Simulation summary

compound, symmetry, measured, method, remark, result
Li3FeF6, "R3, rhombohedral", -, PBE+U, -, "maximum atomic magnetic moment μ_max 4.00 μ_B; μ_0M 0.00 T; lowest energy among non-FM spin configurations, referenced to FM -1 meV per magnetic atom"
LaI2, "P-3m1, trigonal", -, r2SCAN+rVV10, the magnetic order is undecided, "maximum atomic magnetic moment μ_max 0.04 μ_B; μ_0M 0.01 T; magnitude of the spin polarisation P at the Fermi energy 7 %; lowest energy among non-FM spin configurations, referenced to FM 0.0 meV per magnetic atom"
Co3Sb2O6, "P-1, triclinic", -, r2SCAN+U, the magnetic order is undecided, "maximum atomic magnetic moment μ_max 2.60 μ_B; μ_0M 0.19 T; lowest energy among non-FM spin configurations, referenced to FM -2 meV per magnetic atom"
Tl2MnVCl6, "Fm-3m, cubic", -, r2SCAN meta-GGA, -, "maximum atomic magnetic moment μ_max 4.41 μ_B; μ_0M 0.00 T; lowest energy among non-FM spin configurations, referenced to FM -1 meV per magnetic atom"
MnTlAs, "P4/nmm, tetragonal", -, r2SCAN+rVV10, -, "maximum atomic magnetic moment μ_max 3.85 μ_B; μ_0M 0.00 T; magnitude of the spin polarisation P at the Fermi energy 0.0 %; lowest energy among non-FM spin configurations, referenced to FM -346.5 meV per magnetic atom"
Ru2NbO6, "P4_2/mnm, tetragonal", -, r2SCAN meta-GGA, -, "maximum atomic magnetic moment μ_max 0.70 μ_B; μ_0M 0.00 T; magnitude of the spin polarisation P at the Fermi energy 0.0 %; lowest energy among non-FM spin configurations, referenced to FM -59 meV per magnetic atom"
Ce2EuO4, "Fd-3m, cubic", -, r2SCAN meta-GGA, -, "maximum atomic magnetic moment μ_max 6.63 μ_B; μ_0M 0.81 T; lowest energy among non-FM spin configurations, referenced to FM 5 meV per magnetic atom"
U2Ru5B4, "Pbam, orthorhombic", -, r2SCAN meta-GGA, the magnetic order is undecided, maximum atomic magnetic moment μ_max 1.69 μ_B; μ_0M 0.32 T; magnitude of the spin polarisation P at the Fermi energy 45 %
RbNaIrO4, C2/c, -, r2SCAN+rVV10, -, "maximum atomic magnetic moment μ_max 0.89 μ_B; μ_0M 0.00 T; lowest energy among non-FM spin configurations, referenced to FM -181 meV per magnetic atom"
Ba4CoO5, "P4/nmm, tetragonal", -, r2SCAN+U, -, maximum atomic magnetic moment μ_max 2.52 μ_B; μ_0M 0.18 T
Sr2Cu3O5, "Cmmm, orthorhombic", -, r2SCAN+rVV10, -, "maximum atomic magnetic moment μ_max 0.47 μ_B; μ_0M 0.00 T; lowest energy among non-FM spin configurations, referenced to FM -51 meV per magnetic atom"
KMn4Sb3, "P4/mmm, tetragonal", -, r2SCAN+rVV10, -, "maximum atomic magnetic moment μ_max 4.15 μ_B; μ_0M 0.00 T; lowest energy among non-FM spin configurations, referenced to FM -290 meV per magnetic atom"
Ag2Fe2SeS3, "P2_1, monoclinic", -, r2SCAN meta-GGA, -, "maximum atomic magnetic moment μ_max 3.39 μ_B; μ_0M 0.00 T; lowest energy among non-FM spin configurations, referenced to FM -490 meV per magnetic atom"
CoNbCl6, C2, -, r2SCAN+U, the magnetic order is undecided, maximum atomic magnetic moment μ_max 2.65 μ_B
CuFe2O2F4, P42/mnm, -, r2SCAN meta-GGA, -, "maximum atomic magnetic moment μ_max 3.84 μ_B; μ_0M 0.00 T; lowest energy among non-FM spin configurations, referenced to FM -32 meV per magnetic atom"
GdCuZn, Pnma, -, DFT (PBE), -, "maximum atomic magnetic moment μ_max 6.98 μ_B; μ_0M 0.00 T; magnitude of the spin polarisation P at the Fermi energy 0.0 %; lowest energy among non-FM spin configurations, referenced to FM -11 meV per magnetic atom"
Mn2Co2Ge, R-3m, -, r2SCAN meta-GGA, -, "maximum atomic magnetic moment μ_max 3.31 μ_B; μ_0M 0.00 T; magnitude of the spin polarisation P at the Fermi energy 0.0 %; lowest energy among non-FM spin configurations, referenced to FM -33 meV per magnetic atom"
LiNiO2, "I4_1/amd, tetragonal", -, r2SCAN meta-GGA, -, "maximum atomic magnetic moment μ_max 0.99 μ_B; μ_0M 0.36 T; magnitude of the spin polarisation P at the Fermi energy 100 %; lowest energy among non-FM spin configurations, referenced to FM 10 meV per magnetic atom"
pyrochroite Mn(OH)2, "P-3m1, trigonal", "ordered moment 4.95 μB (powder, for Mn, low-temperature magnetic structure determination)", r2SCAN+rVV10, -, "maximum atomic magnetic moment μ_max 4.25 μ_B; μ_0M 0.00 T; lowest energy among non-FM spin configurations, referenced to FM -8 meV per magnetic atom"
Sr2MnFeO6, "P4/mmm, tetragonal", -, r2SCAN meta-GGA, -, "maximum atomic magnetic moment μ_max 3.12 μ_B; μ_0M 0.00 T; magnitude of the spin polarisation P at the Fermi energy 0.0 %; lowest energy among non-FM spin configurations, referenced to FM -5 meV per magnetic atom"
KFe2S3, "Cmcm, orthorhombic", -, r2SCAN meta-GGA, -, maximum atomic magnetic moment μ_max 3.07 μ_B; μ_0M 0.00 T
Ag3Ti2F14, "C2/m, monoclinic", -, r2SCAN+U, the magnetic order is undecided, maximum atomic magnetic moment μ_max 0.47 μ_B; μ_0M 0.03 T
Fe2OBr4, "C2/m, monoclinic", -, r2SCAN+U+rVV10, -, "maximum atomic magnetic moment μ_max 3.49 μ_B; μ_0M 0.00 T; lowest energy among non-FM spin configurations, referenced to FM -210 meV per magnetic atom"
Rb2FeO3, "Cmcm, orthorhombic", -, r2SCAN+U, the magnetic order is undecided, "maximum atomic magnetic moment μ_max 3.14 μ_B; μ_0M 0.39 T; lowest energy among non-FM spin configurations, referenced to FM -0.1 meV per magnetic atom"